DFT results

Compound	Symmetry	Case	Theory	Remark	Result	lab value
BaBrNSr	R3m	-	a calculation of effective masses (r²SCAN on HSE06's structure, without spin-orbit coupling)	-	absolute CBM offset between spin channels 0.00 eV; vertical energy gap from the conduction band edge to the next band up 2.23 eV; minimum splitting between the top two valence bands near the VBM 0.06 eV; effective hole mass mh* along the direction of smallest mass 6.22 m0; energy separation between the VBM and the opposite-spin valence band edge 0.00 eV; vertical energy spacing from the valence band edge to the next band below 0.19 eV	-
MgS₄Zn₃	Pm	(010) facet, Zn₂S₂-terminated, with MgZnS₂ beneath, from the bulk band edges	HSE06	-	surface ionization potential 7.03 eV	-
CdHg₃Te₄	Pmn2₁	-	r²SCAN+rVV10	-	root-mean-square displacement of Hg along one axis at 298 K 0.223 Å; root-mean-square displacement of Cd along one axis at 298 K 0.181 Å; root-mean-square displacement of Te along one axis at 298 K 0.163 Å	-
chromium monogermanide	P2₁3	-	r2SCAN	-	root-mean-square displacement of Cr along one axis at 298 K 0.078 Å; root-mean-square displacement of Ge along one axis at 298 K 0.083 Å	-
non-crystalline Al₁₈.₁₈O₆₃.₆₄Zr₁₈.₁₈	-	vacancy on the aluminum site (VAl), site-to-site average	HSE06	this method failed its lab check; a learned potential made the glass	effective Hubbard correlation energy U of the defect in the -2 charge state -0.31 eV	-
bismuth(III) arsenate	I4₁/amd	-	r2SCAN	-	formation enthalpy -1.41 eV per atom	BiAsO4 (phase not stated): formation enthalpy -795.21 kJ/mol (298.15 K)
HgMgTe₃Zn	Imm2	-	r2SCAN	-	mh* (harmonic average over directions) 0.243 m0	-
CaGaN	P4/nmm	-	r2SCAN	-	optical dielectric constant (real part, 633 nm) 1.6; ε″(633 nm) 4.1	-
AgAsLu₂Se₂	I-4m2	-	PBEsol	-	lowest Γ-point phonon frequency excluding acoustic modes (imaginary reported as negative) 15.78 cm⁻¹; orientationally averaged electronic relative permittivity εr,∞ 6.896; directionally averaged long-wavelength refractive index 2.626	-
Au₂Ba₃Zn₄	C2/m	-	r2SCAN	metallic, and in good metals electrons carry most of the heat	ratio of bulk to shear moduli (K/G) 3.63; speed of sound (longitudinal) 2.75 km/s; shear wave velocity 1.23 km/s; average speed of sound 1.39 km/s; Debye characteristic temperature 136 K; glass limit of κ_lat 0.31 W/(m K)	-
FeNa₄O₆Pt	C2	at T = 300 K	r²SCAN+U	-	cutoff frequency for 50% of the phonon heat transport 76 cm⁻¹; cutoff frequency for 90% of the phonon heat transport 197 cm⁻¹	-
F₆HgPb	R-3	at the lattice parameters of HgRhF₆	GW (G0W0@HSE06)	-	calculated direct band gap 4.558 eV	-
CaMn2GeN4	P21/c	-	r²SCAN+U	-	largest local moment 3.83 μ_B; spontaneous magnetization 0.00 T; energy gain of the FM state over the most stable alternative spin configuration -152 meV per magnetic atom	-
K4Au4SnGe	C2	-	MS-PBEl	-	N(E) within ~0.2 eV of EF 0.248 states/eV per atom	-
C₃₆H₁₂F₄N₄	P-1	-	r²SCAN+rVV10	-	E(VB) − E(VB−1) 0.03 eV	-
lanthanum trifluoride	P6₃/mmc	-	PET-MAD-S 1.6 (machine-learned potential)	-	volume per atom 13.8 Å³ per atom	volume 13.70 Å³/atom (diffraction)
CaMg₂Sb₂	P-3m1	n-type carriers	HSE06 with spin–orbit coupling	-	S at carrier concentration 1e+18 cm⁻³ and T = 300 K -492 μV/K; S at carrier concentration 1e+19 cm⁻³ and T = 300 K -297 μV/K; S at carrier concentration 1e+20 cm⁻³ and T = 300 K -124 μV/K; S at carrier concentration 1e+21 cm⁻³ and T = 300 K -33 μV/K	-
α-quartz germanium oxide	-	vacancy on the germanium sublattice (VGe)	PBE0	v_Ge can rearrange into a lower defect	charge-state transition level (0/2−) referenced to the VBM 3.92 eV	-
Co₃GeSn₅	C2/m	-	r2SCAN	-	bulk modulus B0 86 GPa	-
AgAl₄Cu	P4/mmm	-	MACE-MPA-0 (machine-learned potential)	without LO-TO splitting	highest optical phonon frequency at Γ 287 cm⁻¹	-
Ba₂GeO₆Sn	P2₁	-	r²SCAN+D3(BJ)-ATM	-	mh* (harmonic average over directions) 3.584 m0	-
GeLi₂PbS₄	I-42m	-	r2SCAN	-	ratio of bulk to shear moduli (K/G) 2.09; speed of sound (longitudinal) 4.02 km/s; shear wave velocity 2.17 km/s; average speed of sound 2.43 km/s; Debye characteristic temperature 262 K; glass limit of κ_lat 0.61 W/(m K)	-
Ga₂O₆Sr₃	I4/mmm	strontium-on-gallium antisite defect (SrGa)	r²SCAN with HSE06 band edges	-	unpaired electron count at charge +1 0.00; unpaired electron count at charge 0 1; unpaired electron count at charge -1 0.00	-
KRbS	Pnma	-	r²SCAN+rVV10	without LO-TO splitting	highest optical phonon frequency at Γ 205 cm⁻¹	-